Calculated properties

r2SCAN gives MgCuGe [P4/nmm, No. 129] a phonon-limited resistivity at 300 K of 9.0 μΩ cm.
PET-MAD-S 1.6 (machine-learned potential) predicts that SiTiN2 [P4/nmm] has a lowest optical phonon at the zone centre (negative if imaginary) of -229.8 cm⁻¹.
r2SCAN+rVV10 gives Rb₃AgAu₂Bi₂ [C2/m, No. 12] a density of 7.35 g/cm³, an energy above competing phases of 6 meV/atom and a cohesive energy of 2.68 eV/atom.
LDA predicts that TiPd3Si3Ge [Pm] (remark: doubtful: it includes the strain energy of another functional's geometry) has an energy of formation of -0.52 eV/atom.
r2SCAN gives NaCaScF6 [P3] a bulk modulus of 93 GPa.
r2SCAN predicts that RbPbCl₃ (rubidium lead trichloride) [Im3̄, No. 204] has a volume of 34.6 Å³/atom.
HSE06 gives α-Al2O3 [R-3c] a calculated least direct gap of 8.10 eV. In the lab, Al2O3 (R-3c) shows a band gap of 8.7 eV (hR10, ceramic, >99% purity).
r2SCAN gives Ba3PBr3 [Cmmm] a density of 3.96 g/cm³ and a cohesive energy of 4.04 eV/atom.
PBEsol gives CaPdBi [F4̄3m, No. 216] a logarithmic mean energy of the phonons that couple of 9.8 meV, a London penetration depth without defects of 53 nm, a coherence length without defects of 1194 nm and a product of λ and the phonons' mean square energy of 63 meV².
PBEsol predicts that LuAu₂ [I4/mmm, No. 139] has an elastic constant C13 of 92.91 GPa, an elastic constant C33 of 244.3 GPa, an elastic constant C44 of 50.70 GPa, a Poisson's ratio (Hill average) of 0.327, a longitudinal speed of sound in a polycrystal of 3.439 km/s and a transverse speed of sound in a polycrystal of 1.744 km/s.
r2SCAN+U gives Ni2Fe3F10 [C2/m] a net moment of 0.53 μB/atom.
PBEsol gives ordered TlIn₀.₅Ga₀.₅Se₂ [I4̄2m, No. 121] an energy of formation of -0.51 eV/atom.
r2SCAN+rVV10 predicts that CaMnVTe₃ [P6̄m2, No. 187] has a largest atomic moment of 4.44 μB, a magnetisation of 0.00 T and a lead of parallel spins over the best other order of -102 meV per magnetic atom.
PET-OMat-S+D3(BJ) (machine-learned potential) predicts that 3R-silver indium oxide (at 16 GPa) has a volume of 13.3 Å³/atom. As measured, AgInO2 (R-3m) at ambient pressure has a volume of 14.63 Å³/atom (diffraction).
r2SCAN+U predicts that K2VO(P2O7) [P4bm] has a largest atomic moment of 0.71 μB, a magnetisation of 0.00 T and a lead of parallel spins over the best other order of -1 meV per magnetic atom.
LDA gives BaSr₂Al₃Si₃H₃ [R3, No. 146] an energy of formation of -0.54 eV/atom.